Q: What does DFT-r2SCAN give for β-FeB [Pnma]?
A: The C33 is 458 GPa, the C44 is 191 GPa and the C66 is 194 GPa.

Task: estimate the DFT-PBEsol result for hexagonal HfZrAl [No. 194].
Answer: C33 200.7 GPa, C44 63.33 GPa, νH 0.277, polycrystalline longitudinal sound velocity 4.822 km/s, polycrystalline transverse sound velocity 2.679 km/s and elastic Debye temperature θD 329.3 K

Q: What does vdW-DF-cx give for perovskite KMgF3 [No. 221]?
A: The C33 is 130 GPa, the C44 is 46.0 GPa and the C66 is 46.0 GPa.
Experiment gives it a C44 of 49.83 GPa.

Q: What does DFT-HSE06 give for tetragonal Zr4AuIn3 [No. 123]?
A: The C33 is 165.1 GPa, the C44 is 83.54 GPa, the νH is 0.282, the polycrystalline longitudinal sound velocity is 4.539 km/s, the polycrystalline transverse sound velocity is 2.499 km/s and the elastic Debye temperature θD is 299.6 K.

Task: estimate the DFT-PBEsol result for Ta4NbC5 [I4/m].
Answer: C33 734.4 GPa, C44 177.2 GPa, νH 0.231, polycrystalline longitudinal sound velocity 6.926 km/s, polycrystalline transverse sound velocity 4.095 km/s and elastic Debye temperature θD 608.1 K

Q: What does optB86b-vdW give for Ti3AlC2 [P63/mmc]?
A: The C33 is 301 GPa, the C44 is 123 GPa and the C66 is 142 GPa.

Task: estimate the rVV10 result for B2Cl3I3 [P-6].
Answer: C33 11.12 GPa, C44 2.10 GPa and νH 0.308

Q: What does DFT-HSE06 give for hexagonal MgPd2Ag3 [No. 191]?
A: The C33 is 182.0 GPa, the C44 is 34.58 GPa, the νH is 0.338, the polycrystalline longitudinal sound velocity is 4.060 km/s, the polycrystalline transverse sound velocity is 2.007 km/s and the elastic Debye temperature θD is 251.7 K.

Task: estimate the DFT-PBE result for AlB2-type ScB2.
Answer: C33 373 GPa, C44 183 GPa and C66 224 GPa

Task: estimate the DFT-PBEsol result for tetragonal GaAsS4 [No. 82].
Answer: C33 42.00 GPa, C44 24.43 GPa, νH 0.224, polycrystalline longitudinal sound velocity 3.450 km/s, polycrystalline transverse sound velocity 2.058 km/s and elastic Debye temperature θD 237.9 K

Task: estimate the DFT-HSE06 result for hexagonal Sr2PdCuAs2 [No. 187].
Answer: C33 92.72 GPa, C44 31.91 GPa, νH 0.262, polycrystalline longitudinal sound velocity 4.383 km/s, polycrystalline transverse sound velocity 2.489 km/s and elastic Debye temperature θD 288.9 K

Q: What does RPBE give for B1 PbSe?
A: The C33 is 100 GPa, the C44 is 17.1 GPa and the C66 is 17.1 GPa.
In the lab, PbSe (Fm-3m) shows a C44 of 15.53 GPa (cubic, single crystal, 298 K).

Task: estimate the DFT-HSE06 result for tetragonal Y2FePt3Si4 [No. 115].
Answer: C33 250.8 GPa, C44 81.07 GPa, νH 0.305, polycrystalline longitudinal sound velocity 5.347 km/s, polycrystalline transverse sound velocity 2.829 km/s and elastic Debye temperature θD 370.5 K

Q: What does DFT-PBEsol give for chalcopyrite NaPN2 [I-42d]?
A: The C33 is 162.3 GPa, the C44 is 117.1 GPa, the νH is 0.236, the polycrystalline longitudinal sound velocity is 8.881 km/s, the polycrystalline transverse sound velocity is 5.219 km/s and the elastic Debye temperature θD is 779.0 K.

Task: estimate the BLYP result for HgTe [F-43m].
Answer: C33 35.3 GPa, C44 16.9 GPa and C66 16.9 GPa
In experiments on it, the C44 is 21.16 GPa (single crystal, 290 K, ultrasonic).

Task: estimate the DFT-PBEsol result for trigonal Sc3As2S [No. 164].
Answer: C33 158.9 GPa, C44 81.26 GPa, ħω_p (directional average) 4.210 eV, bare in-plane plasma frequency ωp,ab 4.354 eV, bare c-axis plasma frequency ωp,c 3.906 eV and direction-averaged ρλ 18.71 10⁻¹⁶ Ω m²